DFT results

crystal	space group	case	theory	theoretical band-gap energy [eV]	experimental value
CdSn3Se4	Pm-3m, No. 221	-	hybrid DFT (HSE06)	0.0	-
TlNiNpS3	P2_1/m, No. 11	-	DFT (r2SCAN)	0.0	-
PtAuSb	C2/m, No. 12	-	hybrid DFT (HSE06)	0.0	-
Ce3CuSnS7	P63	-	hybrid DFT (HSE06)	2.8	-
Mg2Cd5STe6	Cm, No. 8	+1% uniaxial strain parallel to [010]	DFT (r2SCAN)	1.4	-
In2Al3P2As3	Imm2, No. 44	(100)-oriented surface, 8.1 Å thick film	hybrid DFT (HSE06)	1.7	-
Mg16CuGe16Sb31	P2, No. 3	-	HSEsol	0.6	-
KNa2POS3	Cm, No. 8	-	r2SCAN+D3(BJ)-ATM	3.6	-
ZnZrO3	Pnma	-	hybrid DFT (HSE06)	4.9	-
TiNbMo	I4mm, No. 107	-	DFT (r2SCAN)	0.0	-
ilmenite-type CdTiO3	-	-	hybrid DFT (HSE06)	4.7	CdTiO3 (R-3): band gap 4.03 eV (film, 174.85 nm, UV-Vis transmission)
ReSi2	P6_222, No. 180	-	DFT (r2SCAN)	0.0	ReSi2 (phase not stated): band gap 0.13 eV (thermal gap extrapolated to 0 K, from data above 500 K, resistivity vs temperature)
BaSr2NiO4	C2/c, No. 15	-	SOGGA	0.5	-
Ta5Nb2Ni6	R-3m, No. 166	-	DFT (r2SCAN)	0.0	-
Sc3ZnGa3Ge2	P-62m, No. 189	-	HSE12	0.0	-
La8V7WO32	P1	-	DFT-PBEsol	0.2	-
K4Cu2PSb	Amm2, No. 38	-	GW (G0W0@r2SCAN)	1.9	-
Zn2SiO4	I-42d, No. 122	-2% uniaxial strain parallel to [001]	TPSS	2.9	unstrained Zn2SiO4 (willemite, R-3): band gap 5.4 eV
Mo2GaC MAX phase	P63/mmc	-	DFT (r2SCAN)	0.0	band gap 0 eV (a metal, no gap)
LaAg3Sn2	C2/m	-	DFT (r2SCAN)	0.0	-
MnB2	P6_3/mmc, No. 194	cell parameters taken from WB2	DFT (LDA)	0.0	unstrained MnB2 (P6/mmm): band gap 0 eV (a metal, no gap)
Ba2ThF8	I4/mmm, No. 139	-	hybrid DFT (HSE06)	8.8	-
Hf2PN	P63/mmc	-	DFT (r2SCAN)	0.0	-
Cd4SbP3	P2_1, No. 4	-	hybrid DFT (HSE06)	0.8	-
RbGdMgTe3	Cmcm	-	hybrid DFT (HSE06)	2.4	-
KInS2	R-3m, No. 166	-	r2SCAN+rVV10	2.5	-
BaIrTeO6	P312	-	hybrid DFT (HSE06)	1.8	-
Ba2Zn2SnAs4	C2/m, No. 12	-	r2SCAN+rVV10	0.0	-
C2H4N6O4	P-1, No. 2	-	r2SCAN+rVV10	2.9	-
Ni2Cu	I41/amd	-	HISS	0.0	-
RbTl3Cr2V2Cl12	Pm, No. 6	-	DFT (r2SCAN)	1.2	-
Y4GaTeSe2	P2/m, No. 10	-	r2SCAN+rVV10	0.0	-